Simulation summary

compound; symmetry; system; functional; remark; result; lab value
amorphous W–Mo (76 at.% W and 24 at.% Mo); -; -; r2SCAN; "a learned potential made the glass; some cells are partly ordered; this method failed its lab check"; "total thermal conductivity at 300 K 6.50 W/(m K); electronic thermal conductivity at 300 K 5.88 W/(m K); vibrational thermal conductivity at 300 K 0.62 W/(m K)"; -
claudetite II (As₂O₃); -; conduction-band electrons; HSE06 + spin-orbit coupling; -; highest power factor over relaxation time (with a coefficient of at least 100 microvolt per K, 300 K) 10 ×10¹⁰ W/(m K² s); -
tetragonal BaPd₂Ag₄; I4/mmm, tetragonal; neutral Ag monovacancy (V_{Ag}), 28-atom cell, from the pure elements; PBEsol; -; defect formation energy 0.49 eV; -
monoclinic Mn₃(PO₄)₂; P2₁/c, monoclinic; -; r2SCAN+U; -; "electron density of states mass 0.29 m_e; effective density of conduction states at 300 K 4e+18 per cm³; distance to the next conduction band of its spin 1.20 eV; distance to the conduction bottom of the other spin 0.31 eV; hole mass 3.5 m_e; hole density of states mass 8.8 m_e"; -
tetragonal Ba₂Ca₂BiAsO; I4mm, tetragonal; -; r2SCAN+rVV10; -; "vibrational free energy (50 K) 26 meV/atom; vibrational free energy (100 K) 20 meV/atom; vibrational free energy (200 K) -4 meV/atom; vibrational free energy (298 K) -39 meV/atom; vibrational free energy (600 K) -189 meV/atom; vibrational free energy (1000 K) -448 meV/atom"; -
cubic NiZnAs; F4̄3m, cubic; spin-orbit: if heavy; r2SCAN; -; "logarithmic mean energy of the phonons that couple in r2SCAN, with any correction for spin-orbit coupling 11.3 meV; London penetration depth without defects in r2SCAN, with any correction for spin-orbit coupling 41 nm; coherence length without defects in r2SCAN, with any correction for spin-orbit coupling 131 nm; spread of the superconducting gap over the Fermi surface in r2SCAN, with any correction for spin-orbit coupling 37 %; product of λ and the phonons' mean square energy in r2SCAN, with any correction for spin-orbit coupling 183 meV²"; -
triclinic CuAuF₅; P1̄, triclinic; -; r2SCAN+U; -; volume 13.7 Å³ per atom; volume 13.74 Å³/atom (diffraction)
tetragonal BaRh₂P₄; I4/mmm, tetragonal; -; r2SCAN; -; states at the Fermi level 0.45 per eV per atom; -
tetragonal Au₃Ag₂; P4/m, tetragonal; -; PET-OMAD-S (machine-learned potential); -; volume 16.8 Å³ per atom; -
trigonal HfVS₃Te; P3m1, trigonal; -; rev-vdW-DF2; -; net moment 0.18 μB per atom; -
rhombohedral Ba₄AuSb₂; R3̄m, rhombohedral; -; r2SCAN+rVV10; -; "elastic constant (C11) 47.9 GPa; elastic constant (C12) 23.2 GPa; elastic constant (C13) 22.0 GPa; elastic constant (C33) 48.6 GPa; elastic constant (C44) 13.4 GPa; elastic constant (C14) 2.1 GPa"; -
monoclinic In₂Ga₂GeO₈; C2/m, monoclinic; -3% biaxial strain in the (001) plane, other dimensions held; PBEsol; -; "energy relative to the unstrained cell 27.06 meV/atom; mean in-plane stress, positive in tension -10.78 GPa"; -